Task: estimate the DFT-r2SCAN result for trigonal K2SrPbSi2O7 in P3.
Answer: enthalpy of formation -2.55 eV per atom

Task: estimate the r2SCAN+SOC result for cubic VPt3 in Pm-3m (uniaxial ε_[001] = +3%, ε⊥ = 0).
Answer: net magnetization 0.34 μB/atom
In experiments on unstrained VPt3 (Pm-3m), the saturation moment per atom is 0.025 μB (4.2 K, high-field magnetization to 150 kOe).

Task: estimate the DFT-r2SCAN result for tetragonal Nb2Ir2GaSb in I-42d.
Answer: modulus of rigidity (G) 78.6 GPa, E-modulus 207 GPa, Poisson coefficient 0.32, crystallographic density Dx 11.1 g/cc, modulus of hydrostatic compression 191 GPa and AU 0.11

Task: estimate the DFT-PBEsol result for monoclinic ordered PbS0.2Se0.4Te0.4 (010) in C2/m (d_slab = 4.4 Å).
Answer: surface electron affinity 3.39 eV

Q: What does DFT-r2SCAN give for ZnSnAsP in Cc?
A: The enthalpy of formation is -0.27 eV per atom.

Q: What does PBE0 give for 1T-FeI2?
A: The enthalpy of formation is -0.65 eV per atom.
In the lab, it shows a formation enthalpy of -24.2 kcal/mol (298 K).

Q: What does DFT-PBEsol give for tetragonal FeCu2In4 in I4/mmm (remark: not the ground state)?
A: The softest optical mode frequency at q = 0 (negative if unstable) is 49.50 1/cm.

Q: What does r2SCAN+rVV10 shifted to the HSE06 gap give for tetragonal Fr2NbBr4Cl2 in I4/mmm?
A: The ordinary-ray index of refraction at a wavelength of 589 nm is 1.98 and the refractive index at 589 nm for light polarized along c is 1.95.